Calculated properties

| formula | space group | case | functional | result | lab value |
|---|---|---|---|---|---|
| IrNiMg₄ | P4/mmm | - | r2SCAN | interband imaginary permittivity ε″ at 3 eV 15; interband imaginary permittivity ε″ at 5 eV 4.7 | - |
| Fe4AlSi3 | P4/mmm | (101) surface, no spin | r2SCAN | surface energy σ 2.89 J/m2 | - |
| Cu₃TaS₄(100) [P-43m]/ZrO₂(001) [P4₂/nmc] junction | - | - | r2SCAN+rVV10 with HSE06 band edges | valence-band offset (film minus the substrate) 3.59 eV; conduction-band offset (film minus the substrate) 0.74 eV | - |
| Cu₂SbF₈ | C2/m | - | r2SCAN+U | ħω_p 1.34 eV; Fermi-surface rms average of v_F 2.41 ×10⁵ m/s; ρλ 66.2 ×10⁻¹⁶ Ω m²; ħω_p,min 0.07 eV; Drude plasma energy (maximum over directions) 2.31 eV; ρ × λ (best axis) 22.2 ×10⁻¹⁶ Ω m² | - |
| ZrSbH | P-6m2 | - | HSE06 | calculated minimum direct band gap 0.06 eV; calculated fundamental gap including spin–orbit effects 0.00 eV | - |
| PdRh₃B₂ | C2/m | - | r2SCAN | Rh 4d partial density of states at the Fermi level per eV per Rh atom 0.84; Pd 4d partial density of states at the Fermi level per eV per Pd atom 0.45; B 2p partial density of states at the Fermi level per eV per B atom 0.17 | - |
| Y₂Ca₃Sb₃O₁₄ | C2/m | - | r2SCAN | ⟨q_Bader⟩(Ca) 1.62 e; ⟨q_Bader⟩(Y) 2.29 e; ⟨q_Bader⟩(Sb) 3.11 e; ⟨q_Bader⟩(O) -1.34 e | - |
| NiS₂O₈ | C2/m | - | HSE06 | size of the largest magnetic moment inside any nickel atomic sphere 0.12 μB | - |
| CuPt₂Si₄ | R-3m | - | r2SCAN | average volume per atom 15.5 Å³ per atom | - |
| BiMgBa₂As | Cmc2₁ | - | r2SCAN and r2SCAN+rVV10 | largest ω_LO among the polar modes 245 cm^-1 | - |
| Au₄Sr₃ | Immm | - | r2SCAN | ρλ product along the least favorable axis 25.0 ×10⁻¹⁶ Ω m² | - |
| YbPbF₆ | C2/m | - | r2SCAN | closest Yb–F contact distance 2.05 angstrom; closest Pb–F contact distance 2.08 angstrom | - |
| La2MgZnTe5 | Cmc21 | - | r2SCAN+rVV10 | B/G 1.93; longitudinal wave speed c_L 3.79 km s⁻¹; shear-wave speed c_s 2.10 km s⁻¹; average sound velocity 2.34 km s⁻¹; Debye temperature 224 K; minimum lattice contribution to the thermal conductivity 0.46 W/(m·K) | - |
| CoMn₃Sc₂ | Cmcm | (001) face | r2SCAN | surface energy σ 1.93 J/m2 | - |
| zircon-type hafnium orthosilicate | - | uniaxially strained by +0.75% along [110] | PET-OMAD-S (machine-learned potential) | average volume per atom 10.7 Å³ per atom | unstrained HfSiO4 (I41/amd): volume = 10.73 Å³/atom (diffraction) |
| Ni₆CoFe₃ | P2₁/m | - | r2SCAN | average volume per atom 10.9 Å³ per atom | - |
| ScNi2Sn3 | I4/mmm | - | r2SCAN | closest Ni–Sn contact distance 2.42 angstrom; closest Sc–Ni contact distance 3.05 angstrom | - |
| Sr₃WO₆ (tristrontium tungstate) | Cc | - | r2SCANh | electronic part of the relative permittivity (ε_el) 3.80; wavenumber of the lowest optical phonon at the Γ point -23 cm^-1; frequency of the highest optical mode at the Γ point (LO–TO splitting included) 854 cm^-1 | - |
| Ga₂Cu₂Se₃S | C2 | - | PET-OMat-S (machine-learned potential) | average volume per atom 21.7 Å³ per atom | - |
| ZnTl₃Na₃Br₈ | R-3m | - | r2SCAN+rVV10 | V_zz(Na) 0.32 ×10²¹ V/m²; electric field gradient asymmetry η at the sodium nucleus 0.32; magnitude of the Na quadrupole coupling constant 0.802 MHz; highest NQR transition frequency for Na 0.408 MHz; V_zz(Tl) -8.47 ×10²¹ V/m²; electric field gradient asymmetry η at the thallium nucleus 0.51 | - |
| Cu₂MnSrBaAs₂O₂ | I4mm | - | r2SCAN + spin-orbit coupling | μ_orb of Cu (spins ∥ c) 0.006 μB; m_L(Cu) with spins along the a direction 0.002 μB | - |
| GaSe (gallium(II) selenide) | C2/m | interstitial H (Hᵢ), at the chemical potential limit most favorable to the defect | r2SCAN+rVV10 with HSE06 band edges | defect formation energy with E_F halfway between the VBM and CBM 1.58 eV | - |
| ZnCa₂PN | P2₁/m | free holes | HSE06 + spin-orbit coupling | Seebeck coefficient (1e+18 cm⁻³ doping, 300 K) 434 μV K⁻¹; Seebeck coefficient (1e+19 cm⁻³ doping, 300 K) 242 μV K⁻¹; Seebeck coefficient (1e+20 cm⁻³ doping, 300 K) 91 μV K⁻¹; Seebeck coefficient (1e+21 cm⁻³ doping, 300 K) 20 μV K⁻¹ | - |
| GaBa | R-3m | - | r2SCAN+rVV10 | magnitude of the Ga quadrupole coupling constant 2.98 MHz; highest NQR transition frequency for Ga 1.49 MHz | - |